compound & symmetry & theory & result & experiment \\
\hline
TiNi$_6$Si & P4/mmm & r²SCAN & elastic constant C$_{33}$ 312.1 GPa; elastic constant C$_{44}$ 149.6 GPa; VRH Poisson's ratio 0.294; v$_L$ (polycrystal) 6.730 km/s; v$_t$ (polycrystal) 3.633 km/s; Debye temperature Θ$_D$ from the average sound velocity 544.8 K & - \\
antifluorite diberyllium boride & - & MS2 & elastic constant C$_{33}$ 245 GPa; elastic constant C$_{44}$ 133 GPa; elastic constant C$_{66}$ 133 GPa & - \\
PdB & P$\bar{3}$m1 & r²SCAN & elastic constant C$_{33}$ 371.3 GPa; elastic constant C$_{44}$ 60.15 GPa; VRH Poisson's ratio 0.330; v$_L$ (polycrystal) 5.671 km/s; v$_t$ (polycrystal) 2.855 km/s; Debye temperature Θ$_D$ from the average sound velocity 427.6 K & - \\
CuNiGe$_4$ & R$\bar{3}$m & PBEsol & elastic constant C$_{33}$ 129.8 GPa; elastic constant C$_{44}$ 21.69 GPa; VRH Poisson's ratio 0.407; v$_L$ (polycrystal) 4.407 km/s; v$_t$ (polycrystal) 1.747 km/s; Debye temperature Θ$_D$ from the average sound velocity 234.2 K & - \\
hexagonal close-packed titanium & - & SCAN & elastic constant C$_{33}$ 193 GPa; elastic constant C$_{44}$ 49.7 GPa; elastic constant C$_{66}$ 55.8 GPa & C33 181 GPa (α (hcp), single crystal, 298 K), C44 46.5 GPa (α (hcp), single crystal, 298 K), C66 35 GPa (hcp) \\
RbKCaH$_4$ & I4mm & PBEsol & elastic constant C$_{33}$ 38.74 GPa; elastic constant C$_{44}$ 11.61 GPa; VRH Poisson's ratio 0.215; v$_L$ (polycrystal) 4.352 km/s; v$_t$ (polycrystal) 2.621 km/s; Debye temperature Θ$_D$ from the average sound velocity 319.0 K & - \\
calcium metagermanate perovskite & Pnma & revPBE+D3 & elastic constant C$_{33}$ 301 GPa; elastic constant C$_{44}$ 116 GPa; elastic constant C$_{66}$ 134 GPa & - \\
goslarite (ZnSO$_4$·7H$_2$O) & - & B3LYP & elastic constant C$_{33}$ 32.2 GPa; elastic constant C$_{44}$ 11.0 GPa; elastic constant C$_{66}$ 17.8 GPa & - \\
orthorhombic beryllium silicon nitride & - & LAK & elastic constant C$_{33}$ 542 GPa; elastic constant C$_{44}$ 174 GPa; elastic constant C$_{66}$ 203 GPa & - \\
HfSnS$_2$Te$_2$ & P$\bar{3}$m1 & rVV10 & elastic constant C$_{33}$ 40.17 GPa; elastic constant C$_{44}$ 11.92 GPa; VRH Poisson's ratio 0.271 & - \\
LaB6 & Pm-3m & HSE06 & elastic constant C$_{33}$ 497 GPa; elastic constant C$_{44}$ 92.1 GPa; elastic constant C$_{66}$ 92.1 GPa & C44 84 GPa (single crystal, 200 K, ultrasonic) \\
Ta2W3 & P4/mmm & PBEsol & elastic constant C$_{33}$ 450.0 GPa; elastic constant C$_{44}$ 101.3 GPa; VRH Poisson's ratio 0.328; v$_L$ (polycrystal) 4.751 km/s; v$_t$ (polycrystal) 2.402 km/s; Debye temperature Θ$_D$ from the average sound velocity 315.9 K & Ta0.40W0.60 (alloy, A2 (bcc), Im-3m): Debye temperature 317 K (calorimetric, low-temperature limit) \\
Mg$_2$Si (magnesium silicide) & Fm$\bar{3}$m & r2SCANh & elastic constant C$_{33}$ 131 GPa; elastic constant C$_{44}$ 51.5 GPa; elastic constant C$_{66}$ 51.5 GPa & C44 46.4 GPa (single crystal, 298 K, adiabatic) \\
rhombohedral BTO & R3m & PBEsol & elastic constant C$_{33}$ 253.2 GPa; elastic constant C$_{44}$ 45.13 GPa; VRH Poisson's ratio 0.292; v$_L$ (polycrystal) 5.780 km/s; v$_t$ (polycrystal) 3.131 km/s; Debye temperature Θ$_D$ from the average sound velocity 445.9 K & BaTiO3 (P4mm): Poisson's ratio 0.3 (ceramic, poled, 5.55 g/cm3), longitudinal speed of sound 5.65 km/s (density 5.5 g/cm3), transverse speed of sound 2.9 km/s \\
Sc$_2$ZrN$_3$ & P$\bar{3}$m1 & PBEsol & elastic constant C$_{33}$ 449.8 GPa; elastic constant C$_{44}$ 177.1 GPa; ħω_p (directional average) 5.000 eV; intraband plasma frequency ω$_p$ (E ∥ ab) 5.506 eV; product of resistivity and electron mean free path, averaged over directions 15.88 10⁻¹⁶ Ω m²; in-plane ρ$_0$ × λ (⊥ c) 13.29 10⁻¹⁶ Ω m² & - \\
LaCaNi4In2 & P-6m2 & PBEsol & elastic constant C$_{33}$ 69.58 GPa; elastic constant C$_{44}$ 22.14 GPa; VRH Poisson's ratio 0.301; v$_L$ (polycrystal) 3.818 km/s; v$_t$ (polycrystal) 2.036 km/s; Debye temperature Θ$_D$ from the average sound velocity 252.8 K & - \\
HoPO4 & I41/amd & rVV10 & elastic constant C$_{33}$ 358 GPa; elastic constant C$_{44}$ 74.3 GPa; elastic constant C$_{66}$ 18.3 GPa & - \\
Ti$_2$GeC MAX phase & P6$_3$/mmc & rVV10 & elastic constant C$_{33}$ 281 GPa; elastic constant C$_{44}$ 112 GPa; elastic constant C$_{66}$ 100 GPa & - \\
skutterudite LaRu$_4$P$_{12}$ & - & rVV10 & elastic constant C$_{33}$ 273 GPa; elastic constant C$_{44}$ 98.6 GPa; elastic constant C$_{66}$ 98.6 GPa & - \\
ZrSn2S6 & R-3 & rVV10 & elastic constant C$_{33}$ 32.96 GPa; elastic constant C$_{44}$ 8.60 GPa; VRH Poisson's ratio 0.280 & - \\
CsZnBiBr$_6$ & P312 & SOGGA & elastic constant C$_{33}$ 14.77 GPa; elastic constant C$_{44}$ 5.02 GPa; VRH Poisson's ratio 0.347; v$_L$ (polycrystal) 2.152 km/s; v$_t$ (polycrystal) 1.041 km/s; Debye temperature Θ$_D$ from the average sound velocity 103.2 K & - \\
ErPdBi & F$\bar{4}$3m & SCAN & elastic constant C$_{33}$ 156 GPa; elastic constant C$_{44}$ 49.8 GPa; elastic constant C$_{66}$ 49.8 GPa & - \\
wurtzite beryllia & - & SCAN & elastic constant C$_{33}$ 505 GPa; elastic constant C$_{44}$ 149 GPa; elastic constant C$_{66}$ 169 GPa & C33 491.6 GPa (wurtzite, single crystal, 298 K, adiabatic), C44 145 GPa (from X-ray data), C66 152 GPa (single crystal) \\
Pd$_4$Ag$_2$AlZn & P4/mmm & HSE06 & elastic constant C$_{33}$ 172.3 GPa; elastic constant C$_{44}$ 75.09 GPa; VRH Poisson's ratio 0.316; v$_L$ (polycrystal) 4.543 km/s; v$_t$ (polycrystal) 2.356 km/s; Debye temperature Θ$_D$ from the average sound velocity 317.1 K & - \\
A15 trivanadium silicide & Pm$\bar{3}$n & LDA & elastic constant C$_{33}$ 246 GPa; elastic constant C$_{44}$ 79.9 GPa; elastic constant C$_{66}$ 79.9 GPa & C44 81 GPa (300 K) \\
cubic SrF2 & Fm-3m & LAK & elastic constant C$_{33}$ 132 GPa & - \\
ZrMoN2 & P312 & PBEsol & elastic constant C$_{33}$ 719.4 GPa; elastic constant C$_{44}$ 230.3 GPa; VRH Poisson's ratio 0.268; v$_L$ (polycrystal) 8.022 km/s; v$_t$ (polycrystal) 4.517 km/s; Debye temperature Θ$_D$ from the average sound velocity 675.8 K & - \\
spessartine garnet Mn$_3$Al$_2$Si$_3$O$_{12}$ & - & MS2 & elastic constant C$_{33}$ 302 GPa; elastic constant C$_{44}$ 88.8 GPa; elastic constant C$_{66}$ 88.8 GPa & C44 95 GPa (295 K, Brillouin scattering) \\
Li$_2$BaGeO$_4$ & I$\bar{4}$2m & PBEsol & elastic constant C$_{33}$ 115.3 GPa; elastic constant C$_{44}$ 30.22 GPa; VRH Poisson's ratio 0.314; v$_L$ (polycrystal) 5.289 km/s; v$_t$ (polycrystal) 2.755 km/s; Debye temperature Θ$_D$ from the average sound velocity 392.2 K & - \\
tetragonal zircon BiVO4 & I41/amd & r2SCAN+D4 & elastic constant C$_{33}$ 290 GPa; elastic constant C$_{44}$ 38.2 GPa; elastic constant C$_{66}$ 9.0 GPa & - \\
rock-salt potassium iodide & - & HSE06 & elastic constant C$_{33}$ 25.4 GPa; elastic constant C$_{44}$ 3.9 GPa; elastic constant C$_{66}$ 3.9 GPa & C44 3.7 GPa (cubic, single crystal, 298 K) \\
MgBePb$_2$P$_4$ & I$\bar{4}$ & PBEsol & elastic constant C$_{33}$ 96.19 GPa; elastic constant C$_{44}$ 39.64 GPa; VRH Poisson's ratio 0.289; v$_L$ (polycrystal) 4.435 km/s; v$_t$ (polycrystal) 2.416 km/s; Debye temperature Θ$_D$ from the average sound velocity 281.4 K & - \\